Calculated properties

Q: What does r2SCAN+rVV10 give for the (010) orthorhombic AgBi$_{3}$ surface [Imm2, orthorhombic]?
A: The work function φ is 4.1 eV.

In the lab, Tl3AsSe3 (R3m) at ambient pressure shows a volume of 28.50 Å³/atom (diffraction).
Q: What does DFT (LDA) give for rhombohedral Tl$_{3}$AsSe$_{3}$ (thallium arsenic selenide) [R3m, rhombohedral] (at 0.5 GPa)?
A: The volume per atom is 26 A^3/atom.

Task: estimate the DFT-r2SCAN result for a random alloy of Y$_{2}$Sc$_{2}$Ir$_{7}$Ge$_{6}$ [Im-3m, cubic].
Answer: average Y–Ir bond length 2.95 Å, average Y–Ge bond length 2.98 Å, average Sc–Ir bond length 2.89 Å and average Sc–Ge bond length 2.95 Å

Task: estimate the DFT-HSE06 result for orthorhombic TaNbC [Fmmm, orthorhombic].
Answer: volume per atom 13 A^3/atom

Q: What does DFT-r2SCAN give for orthorhombic CsGeB$_{3}$O$_{7}$ [Pna2$_{1}$, orthorhombic] (remark: signs depend on the cell's orientation)?
A: The piezoelectric constant e$_{15}$ is -0.04 C/m2, the piezoelectric constant e$_{24}$ is -0.07 C/m2, the piezoelectric constant e$_{31}$ is -0.03 C/m2, the piezoelectric constant e$_{32}$ is -0.05 C/m2 and the piezoelectric constant e$_{33}$ is 0.16 C/m2.

Q: What does r2SCAN+rVV10 give for tetragonal RhCu$_{5}$ [P4/mmm, tetragonal]?
A: The volume per atom is 12 A^3/atom.

Q: What does DFT-PBEsol give for monoclinic LiAg$_{2}$In$_{3}$O$_{6}$ [C2/m, monoclinic]?
A: The lowest optical phonon frequency at Γ (imaginary shown as negative) is 60.49 cm⁻¹.

Task: estimate the DFT-r2SCAN result for tetragonal Y$_{2}$Ni$_{3}$RhGe$_{4}$ [P-4m2, tetragonal].
Answer: Y 4d orbital occupancy per atom 2.1, yttrium 4d band centre (filled states only, Fermi level at zero) -2.87 eV, Ni 3d orbital occupancy per atom 8.9, nickel 3d band centre (filled states only, Fermi level at zero) -2.32 eV, Rh 4d orbital occupancy per atom 8.4 and rhodium 4d band centre (filled states only, Fermi level at zero) -3.03 eV

Q: What does r2SCAN+rVV10 give for rhombohedral Ba$_{2}$CuO$_{2}$Cl [R-3m, rhombohedral]?
A: The total magnetic moment per atom is 0.0 Bohr magnetons per atom.

Q: What does r2SCAN+SOC give for orthorhombic YIrSi [Pnma, orthorhombic] (remark: doubtful: it includes the strain energy of another functional's geometry)?
A: The heat of formation is -1.1 eV/atom.

Q: What does DFT-HSE06 give for rhombohedral In$_{6}$MoO$_{12}$ [R-3, rhombohedral]?
A: The calculated E$_{gap}$ is 3.1 eV.

Task: estimate the DFT-r2SCAN result for tetragonal Ni$_{9}$RuAl$_{2}$ [P4/mmm, tetragonal].
Answer: density of electronic states at ε$_{F}$ 0.72 per eV per atom

Q: What does r2SCAN+rVV10 give for C15H18FeLiN [P-1]?
A: The effective mass of electrons at an angle of 5° to the crystallographic a axis is 4.6 m_0, the electron effective mass along a direction 17° from [111] is 30 m_0 and the electron effective mass along a direction 9° from [01−1] is 36 m_0.

Task: estimate the DFT-r2SCAN result for tetragonal Pd$_{5}$InAl$_{2}$ [I4/mmm, tetragonal].
Answer: bandwidth of hyperbolic dispersion 0.00 eV and average interband ε₂ between 800 and 2500 nm 26

Q: What does r2SCAN+SOC give for orthorhombic Na$_{2}$SiN$_{2}$ [Ibam, orthorhombic]?
A: The valence-band spin-splitting energy is 0.00 meV, the α (VB spin splitting) is 0.00 eV Å, the conduction band spin-splitting energy is 0.00 meV and the spin-splitting parameter α of the conduction band is 0.00 eV Å.

Task: estimate the r2SCAN+rVV10 result for GaC3NH12 [R3m].
Answer: effective mass of conduction electrons within the a–b plane 20 m_0 and electron effective mass m$_{e}$* along the c direction 0.82 m_0

Q: What does DFT-r2SCAN give for tetragonal Ti$_{2}$Pd$_{2}$GaBi [I-42d, tetragonal] (at 600 K)?
A: The 50% thermal conductivity accumulation frequency is 40 cm⁻¹ and the 90% thermal conductivity accumulation frequency is 75 cm⁻¹.

As measured, BPO4 (I-4) has a density of 2.81 g/cm³.
Task: estimate the DFT-r2SCAN result for cristobalite-type boron phosphate [I-4, tetragonal].
Answer: crystal density 2.79 g/cc, decomposition energy (negative if stable) -180 meV/atom and atomisation energy per atom 5.94 eV/atom

Q: What does MACE-MPA-0 (machine-learned potential) give for tetragonal AlW$_{8}$ [I4/mmm, tetragonal]?
A: The volume per atom is 16 A^3/atom.

Q: What does DFT-HSE06 give for cubic Ba$_{2}$CdSeO$_{6}$ [Fm-3m, cubic]?
A: The heat of formation is -1.7 eV/atom.

Task: estimate the MS1 result for orthorhombic VOF (vanadium(III) oxyfluoride) [Pnma, orthorhombic].
Answer: maximum spin magnetic moment on a single atom 1.908 Bohr magnetons

Task: estimate the HSE06+D3(BJ) result for monoclinic TeSe$_{2}$ [C2, monoclinic].
Answer: calculated E$_{gap}$ 1.0 eV

Task: estimate the DFT-r2SCAN result for monoclinic Pd$_{8}$Cu$_{2}$Au$_{3}$ [P2/m, monoclinic].
Answer: CIE L* 82, a* 1, b* 4 and CIE 1976 a,b chroma 4

Task: estimate the DFT-PBEsol result for monoclinic Mg$_{5}$STe$_{3}$Se [Cm, monoclinic].
Answer: electron band mass 0.20 m_0